V (Im-3m), -1% biaxial strain in the (001) plane / PBEsol / basal-plane ρe-ph at room temperature: 23.13 μΩ·cm / c-axis electron-phonon resistivity at room temperature: 23.60 μΩ·cm / mean free path of electrons at room temperature: 1.647 nm; vs experimental value: unstrained V (Im-3m): resistivity = 20.1 μΩ cm (298 K), resistivity = 19.9 μΩ cm (295 K, ideal, residual resistivity subtracted)
ScAuGe (P63mc), +0.5% biaxial strain in the (0001) plane / PBEsol (remark: doubtful) / basal-plane ρe-ph at room temperature: 45.23 μΩ·cm / c-axis electron-phonon resistivity at room temperature: 123.0 μΩ·cm / λe-ph: 0.220 / mean free path of electrons at room temperature: 41.11 nm; vs experimental value: unstrained ScAuGe (P63mc): resistivity = 60 μΩ cm (polycrystal, 300 K)
tetragonal hafnium(II) hydride, +1.6% (001) biaxial strain / r2SCAN / basal-plane ρe-ph at room temperature: 11.45 μΩ·cm / c-axis electron-phonon resistivity at room temperature: 11.91 μΩ·cm / λe-ph: 0.205 / mean free path of electrons at room temperature: 18.27 nm
fcc vanadium dihydride, -1% (001) biaxial strain / PBEsol / basal-plane ρe-ph at room temperature: 12.16 μΩ·cm / c-axis electron-phonon resistivity at room temperature: 10.96 μΩ·cm / λe-ph: 0.308 / mean free path of electrons at room temperature: 6.102 nm
HfZrC2 (P4/mmm), on the lattice of HfTaC2 / PBEsol / basal-plane ρe-ph at room temperature: 11.05 μΩ·cm / c-axis electron-phonon resistivity at room temperature: 10.75 μΩ·cm / λe-ph: 0.145 / mean free path of electrons at room temperature: 30.96 nm
PtCoO2 (R-3m), +4.5% biaxial strain in the (0001) plane / PBEsol (remark: doubtful) / basal-plane ρe-ph at room temperature: 3.461 μΩ·cm / c-axis electron-phonon resistivity at room temperature: 28190 μΩ·cm / λe-ph: 0.083 / mean free path of electrons at room temperature: 40.90 nm; vs experimental value: unstrained PtCoO2 (R-3m): resistivity = 1.82 μΩ cm (in the basal plane, 295 K, ion-beam-patterned bars)
alpha-tungsten monocarbide / r2SCAN / basal-plane ρe-ph at room temperature: 12.96 μΩ·cm / c-axis electron-phonon resistivity at room temperature: 12.60 μΩ·cm / λe-ph: 0.159 / mean free path of electrons at room temperature: 25.14 nm; vs experimental value: resistivity = 20 μΩ cm (298 K), resistivity = 20 μΩ cm (δ-WC, hexagonal)
PtRu3 (P-6m2) / PBEsol / basal-plane ρe-ph at room temperature: 8.444 μΩ·cm / c-axis electron-phonon resistivity at room temperature: 16.30 μΩ·cm / λe-ph: 0.381 / mean free path of electrons at room temperature: 6.891 nm
kotulskite (palladium monotelluride) / r2SCAN / basal-plane ρe-ph at room temperature: 32.48 μΩ·cm / c-axis electron-phonon resistivity at room temperature: 21.09 μΩ·cm / mean free path of electrons at room temperature: 4.834 nm; vs experimental value: resistivity = 61.7 μΩ cm (NiAs-type hexagonal, single crystal, 300 K, four-probe resistivity)
NbZrN2 (P-6m2) / PBEsol / basal-plane ρe-ph at room temperature: 31.94 μΩ·cm / c-axis electron-phonon resistivity at room temperature: 15.50 μΩ·cm / λe-ph: 0.432 / mean free path of electrons at room temperature: 6.134 nm
NbVC2 (P-6m2) / r2SCAN / basal-plane ρe-ph at room temperature: 39.23 μΩ·cm / c-axis electron-phonon resistivity at room temperature: 15.13 μΩ·cm / λe-ph: 1.434 / mean free path of electrons at room temperature: 4.008 nm
B11 TiAu (P4/nmm) / r2SCAN / basal-plane ρe-ph at room temperature: 12.86 μΩ·cm / c-axis electron-phonon resistivity at room temperature: 32.80 μΩ·cm / λe-ph: 0.248 / mean free path of electrons at room temperature: 8.925 nm